Computed values

## AlB2-type ScB2 [P6/mmm], at 20 GPa
DFT-LDA results
volume: 8.8 Å³ per atom
measured: ScB2 (P6/mmm) at ambient pressure: volume = 10.08 Å³/atom (diffraction)